Within r2SCAN, trigonal KNaSO4 in P-3m1, No. 164 is found to have a formation energy of -2.0 eV per atom.
rhombohedral Rb2FeTe3O12 in R-3m, No. 166 was studied in r2SCAN, where its electron mass (in the ab plane) equals 1.5 m_e and its electron mass (along c) equals 2.4 m_e.
Within GLLB-SC, tetragonal germanium disulfide in P42/nmc, No. 137 is found to have a calculated smallest direct gap of 2.623 eV.
rhombohedral CsSbO3 in R-3, No. 148 was studied in r²SCAN+rVV10, where its calculated band gap equals 3.3 eV.
Tl2ReF7 in C2/c was studied in r2SCAN, where its electron density of states mass equals 7.1 m_e, its effective density of conduction states at 300 K equals 4.8e+20 per cm³, its distance to the next conduction band of its spin equals 0.00 eV, its distance to the conduction bottom of the other spin equals 0.58 eV, its hole mass equals 24 m_e and its hole density of states mass equals 12 m_e.
Within r²SCAN+rVV10, C11H12N4 in C2/c is found to have an electrons per atom (filled shells, C 2p) of 2.7, a band centre from the valence band top (filled shells, C 2p) of -5.43 eV, an electrons per atom (filled shells, H 1s) of 0.7, a band centre from the valence band top (filled shells, H 1s) of -5.80 eV, an electrons per atom (filled shells, N 2p) of 3.4 and a band centre from the valence band top (filled shells, N 2p) of -3.84 eV.
orthorhombic nickel cobaltite in Imma, No. 74 was studied in r²SCAN+U, where its hole mass (along c) equals 4.9 m_e, its hole mass (along a) equals 6.3 m_e and its hole mass (along b) equals 7.7 m_e.
Within r²SCAN+U, monoclinic Sr2Fe(PO4)3 in C2/c, No. 15 is found to have an elastic constant (C44) of 49.5 GPa, an elastic constant (C55) of 41.9 GPa, an elastic constant (C66) of 24.8 GPa, an elastic constant (C15) of 16.9 GPa, an elastic constant (C25) of 14.1 GPa and an elastic constant (C35) of 12.8 GPa.
monoclinic Ba2CaAl2As4 in C2/m, No. 12 (for T = 600 K) was studied in r²SCAN+rVV10, where its frequency below which heat is carried in 100 nm grains (50%) equals 55 cm-1 and its frequency below which heat is carried in 100 nm grains (90%) equals 139 cm-1.
a (1 1 0)-oriented tetragonal Ni4Pt surface in I4/m, No. 87 (top layer Ni, then Ni and Pt) was studied in r2SCAN, where its work function equals 4.3 eV.
Within r2SCAN, Y2Ni3AgGe4 in P-4m2 is found to have a unscreened plasma energy of free electrons of 4.92 eV, a least unscreened plasma energy over polarisations of 4.14 eV, a lowest plasmon of 16.06 eV, a plasmonic quality −ε1/ε2 at 633 nm of 0.17, a sunlight absorbed by an opaque piece of 43 % and a daylight through a 10 nm film of 35 %.
Within r2SCAN, monoclinic Li2Th(AsO4)2 in P21/c, No. 14 is found to have a r2SCAN gap without the coupling of 5.04 eV.
Within r²SCAN+SOC, trigonal MnScInBr6 in P312, No. 149 is found to have a magnetic anisotropy constant of -0.0055 MJ/m³ and a magnetic anisotropy energy of -0.0098 meV per magnetic atom.
trirutile LiNbWO6 was studied in r2SCAN (remark: signs depend on the cell's orientation), where its electrons' part of the Pockels coefficient (r41) equals -0.35 pm/V and its electrons' part of the Pockels coefficient (r63) equals -0.28 pm/V.
Within r²SCAN+rVV10, RbBa2NpS5 in Immm is found to have a nearest neighbours (Np–S) of 2.57 Å, a nearest neighbours (Ba–S) of 3.09 Å and a nearest neighbours (Rb–S) of 3.76 Å.
Within r2SCAN, tetragonal Sr2Ir4InGa3 in P-4m2, No. 115 is found to have a states at Fermi level with spin-orbit coupling of 0.40 per eV per atom.
Within r2SCAN, tetragonal Hf4Ir5Zn in P4/mmm, No. 123 is found to have a states at the Fermi level of 0.52 per eV per atom.
tetragonal Sc2MgTiC in P4/mmm, No. 123 was studied in r2SCAN, where its quadrupole coupling size (Mg) equals 2.18 MHz, its highest NQR line (Mg) equals 0.641 MHz, its field gradient Vzz (Ti) equals -13.7 ×10²¹ V/m², its field gradient's asymmetry (Ti) equals 0.02, its quadrupole coupling size (Ti) equals 81.9 MHz and its highest NQR line (Ti) equals 17.5 MHz.
orthorhombic Na3Ca2TaO6 in Fddd, No. 70 was studied in r2SCAN, where its quadrupole coupling size (Ta) equals 286 MHz and its highest NQR line (Ta) equals 58.0 MHz.
a (0 0 1)-oriented tetragonal Ba2VO4 surface in I4/mmm, No. 139 (top layer BaO, then VO2, from the bulk band edges) was studied in r²SCAN+U, where its surface electron affinity equals 0.7 eV.
Within r²SCAN+rVV10, triclinic Nb2Se9 in P-1, No. 2 (for T = 300 K) is found to have a median speed (heat carriers along the best direction) of 1.6 km/s and a median lifetime (heat carriers along the best direction) of 13 ps.
Within r²SCAN+SOC, monoclinic C6H5NO4S in P21/c, No. 14 is found to have a r2SCAN gap with the coupling of 2.59 eV.
Within r2SCAN, tetragonal Ti4MoCo5 in P4/mmm, No. 123 is found to have a site moments (Mo) of 0.53 μB.
Within r2SCAN, cubic Ir3Sn7 in Im-3m, No. 229 is found to have a volume of 21 Å³ per atom. In the lab, it shows a volume of 20.45 Å³/atom (diffraction).